PBEsol predicts that LiBaAs in P$\bar{6}$m2, hexagonal has a lowest optical phonon frequency at Γ (imaginary shown as negative) of 78.89 cm-1.
rVV10 gives a sheet of InSbSe3 in R3m (2 layers) a cleaving energy of 0.4 J/m2.
When unstrained ZrRu (Pm-3m) is measured, the volume is 17.16 Å³/atom (diffraction). PET-MAD-S 1.6 (machine-learned potential) gives CsCl-type ZrRu ((001) in-plane biaxial strain of -3%) an atomic volume of 17 Å^3/atom.
LDA predicts that ZrIn in P4/nmm has an atomic volume of 22 Å^3/atom.
a learned potential, quasi-harmonic to first order, on a structure that the potential relaxed and DFT didn't gives Dy4Pd5Bi4 in P-43m an α$_{L}$ (directional avg., 300 K, ML potential) of 13.8 ppm/K, an average linear CTE (300–1000 K, MLIP) of 14.0 ppm/K, a thermodynamic Grüneisen parameter at 300 K computed with a machine-learned interatomic potential of 2.19, a thermal pressure coefficient αK_T at 300 K (MLIP) of 3.86 MPa/K, a lattice thermal expansion coefficient (1/a)(da/dT) at 300 K with an ML potential of 13.8 ppm/K and a linear thermal expansivity parallel to b at T = 300 K (machine-learned force field) of 13.8 ppm/K.
HSE06 gives Be$_{2}$As$_{2}$O$_{7}$ in Imm2, orthorhombic a calculated min. direct gap of 3.65 eV.
vdW-DF3-opt2 gives HgAsO$_{3}$ in P$\bar{3}$1m, trigonal a calculated min. direct gap of 1.41 eV.
Measurements on unstrained Cd (P63/mmc) find an electron–phonon coupling constant of 0.4 (recommended thermodynamic lambda). PBEsol gives hcp Cd (ε$_{biax}$ = +1.5% in the (10$\bar{1}$0) plane, all other strains zero) a λ of 0.608 and an electron mean free path λ (300 K) of 12.12 nm.
PBEsol+DMFT at 600 K with a fixed double counting, paramagnetic predicts that FeCo$_{2}$Be in Fm$\bar{3}$m, cubic (double counting: fixed, kelvin: 600) has a DMFT spectral gap in the paramagnetic state of 0.0 eV, a maximum persistent local moment μ$_{loc}$ (one Cartesian component, paramagnetic DMFT) of 2.3 μB and a largest DMFT instantaneous on-site magnetic moment (z component) of 2.61 μB.
r2SCAN predicts that interstitial helium (He$_\text{i}$) in YTaC$_{2}$ in R$\bar{3}$m, rhombohedral has a binding energy of a single interstitial He atom of -3.15 eV, a partial atomic volume of a single added He atom of 4.8 Å³ and a net spin moment change of the simulation cell after inserting one helium atom of 0.00 μB.
When MgB2 (P6/mmm) is measured, the plasma energy is 6.3 eV (roughly, along c, from the spectral weight below 1.7 eV, at room temperature, by ellipsometry and reflectivity, on a single crystal). When unstrained MgB2 (P6/mmm) is measured, the plasma energy is 6.3 eV (in the basal plane, 295 K, ellipsometry and reflectivity). PBE gives AlB2-type MgB$_{2}$ (+1.6% [0001] uniaxial strain) an electronic density of states near the Fermi level (within about 0.2 eV) of 0.235 states/eV per atom, an average Fermi velocity of 8.306 10⁵ m/s, a direction-averaged ω$_{p}$ of 6.964 eV, an ab-plane unscreened plasma frequency of 7.207 eV, a Drude plasma frequency for light polarized along c of 6.452 eV and a direction-averaged ρλ of 9.211 10⁻¹⁶ Ω m².
HSE06 gives ZnFe2Se4 in I-4 a calculated VBM–CBM gap of 1.7 eV.
anisotropic Eliashberg theory in PBEsol gives Li$_{2}$AgSi$_{2}$ in I4$_{1}$/amd, tetragonal a critical temperature within the anisotropic Migdal–Eliashberg formalism of 0.0 K.
r2SCAN+rVV10 predicts that RbAl(CO$_{3}$)$_{2}$ in R$\bar{3}$m, rhombohedral has a density of 3.33 g/cm^3, an E$_{hull}$ (compound itself excluded from the hull) of 24 meV/atom and an energy of cohesion of 5.81 eV per atom.
When LaNi2P2 (I4/mmm) is measured, the volume is 15.47 Å³/atom (diffraction). r2SCAN predicts that LaNi$_{2}$P$_{2}$ in I4/mmm, tetragonal (nonmagnetic calculation) has an atomic volume of 16 Å^3/atom.
LAK gives rock-salt SrS (+1% [001] uniaxial strain) (remark: doubtful) an electron band mass of 0.44 m_0.